First-principles data

| compound | space group | case | method | remark | result | experiment |
|---|---|---|---|---|---|---|
| SnSi5 | Cmc21 | - | LDA | - | bulk modulus K 73 GPa | - |
| Nb3MnFe2 | P4/mmm | - | r²SCAN | - | R at 589 nm 58.57 %; n at 193 nm 0.875 | - |
| NbCu3Po4 | P-43m | (1 0 0) surface plane | r²SCAN+rVV10 | - | surface ionization potential (IP) 4.27 eV | - |
| SrRu2O6 | P-31m | -3% biaxial strain in the (0001) plane | HSE06 | - | calculated band gap Eg 0.30 eV | unstrained SrRu2O6 (P-31m): band gap 0.4 eV (single crystal, 10 K, Ru L3 RIXS) |
| ordered KTaSe0.5S1.5 | P3m1 | - | PBEsol | doubtful | direction-averaged optical dielectric constant 10.59; directionally averaged long-wavelength refractive index 3.254 | - |
| BaAg2O2 | I41/amd | oxygen self-interstitial | r²SCAN with HSE06 band edges | further charges may be stable | unpaired-electron count n_unp at a net charge of 0 0.00; unpaired-electron count n_unp at a net charge of -1 1; unpaired-electron count n_unp at a net charge of -2 0.00 | - |
| CuCd2GaSe2S2 | Cm | - | r²SCAN+rVV10 | - | G-modulus 20 GPa; elastic modulus (E) 53 GPa | - |
| V5Al8 | Cm | - | r²SCAN | - | saturation magnetization 0.040 T; spin polarization ratio at the Fermi level 8 % | - |
| ordered Hg0.75Cd0.25S | I-42m | hydrogen interstitial | r²SCAN+rVV10 with HSE06 band edges | - | donor level (1+/0) above Ev 0.82 eV; donor level (1+/0) below Ec 0.00 eV | - |
| Tl2NpCl6 | P21/c | - | r²SCAN+U | - | electric field gradient Vzz at Tl -2.18 ×10²¹ V/m²; thallium electric field gradient (EFG) asymmetry parameter 0.58 | - |
| ordered Zn0.8Cd0.2S | I-4m2 | - | r²SCAN | - | lowest zone-center optical phonon frequency (negative if imaginary) 51.20 cm^-1; average κL at room temperature 13.25 W/mK; lattice thermal conductivity perpendicular to the c axis at room temperature 14.84 W/mK; average lattice thermal conductivity of the isotopically pure crystal at room temperature 14.02 W/mK | - |
| WFe14Si | Cmmm | - | r²SCAN | - | electric field gradient Vzz at W 13.9 ×10²¹ V/m²; tungsten electric field gradient (EFG) asymmetry parameter 0.47; electric field gradient Vzz at Si -0.71 ×10²¹ V/m²; silicon electric field gradient (EFG) asymmetry parameter 0.86 | - |